DFT results

[PET-OMAD, anharmonic (SCPH), at 300 K, on a structure that the potential relaxed and DFT didn't] ordered AgMg2.5Cd1.5Br9 (P321), temperature: 300: volume at 300 K from SCPH with a machine-learned potential = 27.78 Å3/atom, SCPH vibrational entropy S_vib at 300 K (MLIP) = 606 J/(mol K)
[PET-OMat, anharmonic (SCPH), at 300 K, on a structure that the potential relaxed and DFT didn't] BiSn4PTe4 (Cm), temperature: 300: volume at 300 K from SCPH with a machine-learned potential = 31.80 Å3/atom, SCPH vibrational entropy S_vib at 300 K (MLIP) = 503 J/(mol K)
[PET-MAD, anharmonic (SCPH), at 300 K, on a structure that the potential relaxed and DFT didn't] rock-salt LuN, temperature: 300: volume at 300 K from SCPH with a machine-learned potential = 13.22 Å3/atom, SCPH vibrational entropy S_vib at 300 K (MLIP) = 46.2 J/(mol K); vs experiment: volume 13.53 Å³/atom (diffraction)
[PET-OMAD, anharmonic (SCPH), at 300 K, on a structure that the potential relaxed and DFT didn't] BaInReO6 (P-6c2), temperature: 300: volume at 300 K from SCPH with a machine-learned potential = 15.93 Å3/atom, SCPH vibrational entropy S_vib at 300 K (MLIP) = 217.8 J/(mol K)